Simulation summary

Within r2SCAN+rVV10, Fe4N (100) (Pm-3m)/NbAs (001) (I4_1md) is found to have a d_min (film–substrate) of 2.50 Å.

Within EAM (force field), Fe2CoPd2Ni (P4mm) is found to have an elastic constant C44 of 94.68 GPa, a Poisson's ratio (Voigt–Reuss–Hill average) of 0.353, a vL (polycrystal) of 4.997 km s⁻¹, a speed of sound (shear waves, polycrystal) of 2.380 km s⁻¹ and an elastic Debye temperature θD of 342.5 K.

Within DFT-r2SCAN, ZrNi2Ge2 (I4/mmm) is found to have an incompressibility of 162 GPa.

Within DFT-r2SCAN, Cu3VO6 (Cmc2_1) is found to have a F_vib(50 K) of 68 meV atom⁻¹, a F_vib(100 K) of 66 meV atom⁻¹, a F_vib(200 K) of 56 meV atom⁻¹, a F_vib(298 K) of 38 meV atom⁻¹, a F_vib(600 K) of -53 meV atom⁻¹ and a F_vib(1000 K) of -228 meV atom⁻¹.

monolayer phosphorene on ZrTe2 was studied in r2SCAN+rVV10, where its Wad (unrelaxed) equals 0.286 J m⁻², its interlayer spacing at the contact equals 3.51 Å, its WF of the contact equals 5.01 eV and its vacuum level shift on adding the 2D layer equals 0.0176 eV.

Within DFT-r2SCAN, NbPt2 (100) (Immm) (5.6 Å thin film) is found to have a mean nearest-neighbour distance of 2.630 Å, a vertical distance between the film's topmost and bottommost nuclei of 4.032 Å and a shortest interatomic distance of 2.617 Å.

Within DFT-HSE06, Al2SiSe (I-42d) is found to have a calculated direct gap Eg^dir of 1.96 eV.

Ba2CaPd3Sb4 (P-4m2) was studied in r2SCAN+rVV10, where its Ca quadrupolar coupling constant CQ (absolute value) equals 0.088 MHz and its highest-frequency Ca NQR line equals 0.019 MHz.

Within DFT-r2SCAN, KUO3Br (Cmcm) is found to have a Vzz at the Br nucleus of -11.4 ×10²¹ V/m², a Br quadrupolar asymmetry parameter ηQ of 0.06, a Br quadrupolar coupling constant CQ (absolute value) of 85.0 MHz and a highest-frequency Br NQR line of 42.5 MHz.

RaGa(BO3)F2 (P6_3/m) was studied in DFT-r2SCAN, where its O quadrupolar coupling constant CQ (absolute value) equals 4.63 MHz, its highest-frequency O NQR line equals 1.39 MHz, its Vzz at the F nucleus equals 6.33 ×10²¹ V/m² and its F quadrupolar asymmetry parameter ηQ equals 0.00.

Within DFT-r2SCAN, CsCo2P2 (I4/mmm) is found to have a N(EF) of 0.36 per eV per atom.

Within PET-OMat-S (machine-learned potential), Ca2Rh3Pt (R-3m) is found to have an incompressibility of 128 GPa.

Within DFT-r2SCAN, Ag2AuGe (F-43m) is found to have a mean Ag Bader volume of 16.6 Å^3, a mean Au Bader volume of 20.5 Å^3 and a mean Ge Bader volume of 16.7 Å^3.

Within DFT-r2SCAN, vanadium dioxide(M1) (P2_1/c) is found to have a V/N of 9.7 Å³/atom. Experimentally, it has a volume of 9.84 Å³/atom (diffraction).

A neutral Sr vacancy (VSr) in SrAlO(BO3) (Pccn) (in the strontium-rich limit) was studied in DFT-r2SCAN, where its defect formation energy without geometry optimisation equals 11.04 eV and its total moment difference (final − initial) equals 2 Bohr magnetons.

Tb on BeTe(001) was studied in r2SCAN with HSE06 band edges (remark: this method failed a lab check: a barrier's change between two contacts on one III–V crystal; this method failed a lab check: a barrier's change between two nitrides or other such compounds on Si or Ge; 4f levels left out), where its n-SBH equals 1.15 eV and its p-SBH equals 1.26 eV.

manganese(II) titanate (MnTiO3) (Cmcm) was studied in r2SCAN+U, where its AFM–PM transition temperature TN equals 19 K, its mean-field ordering temperature equals 29 K, its θCW equals -27 K, its magnon bandwidth equals 3.2 meV, its max. magnon speed equals 1.2 km s⁻¹ and its minimum spin-wave velocity equals 0.88 km s⁻¹. Measurements on MnTiO3 (MnTiO3 II (corundum structure)) find a Curie-Weiss temperature of -175 K (powder, magnetic susceptibility). Measurements on MnTiO3 (R-3) find a Néel temperature of 64 K (by magnetic susceptibility and heat capacity) and a highest magnon energy of 10.7 meV (at 2 K, by inelastic neutron scattering).

Within DFT-r2SCAN, ordered Ba0.5Sr0.5Sn3 (R-3m) is found to have a Ba-5d N(EF) per eV per Ba atom of 0.31, a Sr-4d N(EF) per eV per Sr atom of 0.45, a Sn-5s N(EF) per eV per Sn atom of 0.057 and a Sn-5p N(EF) per eV per Sn atom of 0.41.

Within DFT-r2SCAN, La4RhPt (C2/c) is found to have a La 5d orbital occupancy per atom of 2.1, a centroid of the occupied La 5d PDOS (EF = 0) of -1.76 eV, a La 4f orbital occupancy per atom of 0.2, a centroid of the occupied La 4f PDOS (EF = 0) of -2.18 eV, a Rh 4d orbital occupancy per atom of 8.3 and a centroid of the occupied Rh 4d PDOS (EF = 0) of -2.81 eV.

Within r2SCAN+rVV10, CoBi3 (010) (P2_1/c) (Bi termination above 2 Bi) is found to have a change in distance of the outermost Bi atoms from the slab midplane on relaxation of 0.07 Å.

CrHgTe4 (P2/m) was studied in DFT-r2SCAN, where its calculated bandgap energy equals 0.00 eV.

Within DFT-r2SCAN, Ni7Ge3 (C2/m) is found to have a Ni-3d N(EF) per eV per Ni atom of 0.53, a Ge-4s N(EF) per eV per Ge atom of 0.040 and a Ge-4p N(EF) per eV per Ge atom of 0.26.

The (100) surface of CrAsTe (Pca21) (9.4 Å film) was studied in HSE12, where its E_vac − E_CBM equals 4.73 eV.

Within DFT-r2SCAN, Cs3MoReO8 (R3m) is found to have a formation energy per atom of -2.19 eV atom⁻¹.

Within r2SCAN+rVV10, antifluorite lithium telluride (111) is found to have a valence band maximum below the vacuum level of 4.72 eV.

MgHfWO6 (P42nm) was studied in DFT-r2SCAN (remark: signs depend on the cell's orientation), where its electronic part of the linear electro-optic coefficient r33 equals -0.44 pm/V, its electronic part of the linear electro-optic coefficient r13 equals -0.06 pm/V and its electronic part of the linear electro-optic coefficient r51 equals -0.06 pm/V.

Within DFT-r2SCAN, Na3CmF8 (I4/mmm) is found to have a magnitude of the Cm spin magnetic moment with spin-orbit coupling of 4.87 Bohr magnetons and a net spin magnetic moment including spin–orbit interaction of 4.83 μB per formula unit.

Within DFT-r2SCAN, Sr2Ge2Si (C2/c) is found to have a formation energy per atom of -0.59 eV atom⁻¹.

Within DFT-r2SCAN, YZrSb (001) (I4/mmm) is found to have a work function φ of 2.41 eV.

BaAu5 (R32) was studied in DFT-r2SCAN, where its L* (CIELAB colour) equals 77, its CIELAB a* equals 3, its CIELAB yellow-blue coordinate b* equals 12 and its CIELAB chroma C* equals 13.

Within r2SCAN+rVV10, SrS (100) (Fm-3m)/Ba5Ta4O15 (0001) (P-3m1) is found to have a work of interfacial separation of 0.486 J m⁻², a d_min (film–substrate) of 2.69 Å and an interfacial dipole energy of 1.40 eV.

Within r2SCAN+rVV10 shifted to the HSE06 gap, LaPtI (P-3m1) is found to have a long-wavelength limit of the optical refractive index n∞ of 3.49, a high-frequency dielectric constant of 12.2, a refractive index at a wavelength of 589 nm of 2.41, a long-wavelength refractive-index anisotropy of 0.911, a birefringence Δn at 589 nm of 0.387 and an energy at which direct absorption first reaches 1 per micrometre of 1.51 eV.